Simulation summary

Compound, Space group, Method, Result, measured
trigonal ZnLuLiF6, P312, r2SCAN, formation energy -3.50 eV per atom, -
NaCl, -, PBE, shear modulus (Hill average) 14.27 GPa; Young's modulus (Hill average) 35.67 GPa; elastic constant C11 47.65 GPa; elastic constant C12 11.84 GPa; elastic constant C44 12.25 GPa; highest zone-centre vibration of the computed cell 173.3 cm⁻¹, "shear modulus = 14.5 GPa (rocksalt), Young's modulus = 40.1 GPa, C11 = 48.7 GPa (single crystal, 300 K), C12 = 13 GPa (rock-salt, 298 K), C44 = 13 GPa (single crystal)"
orthorhombic RhLuC2, Amm2, r2SCAN, density 9.88 g/cm³; energy above competing phases 128 meV/atom; cohesive energy 6.63 eV/atom; states at Fermi level 0.19 per eV per atom, -
Cs3NiO2(O2), P-1, r2SCAN+U, density 4.79 g/cm³; energy above competing phases 34 meV/atom, -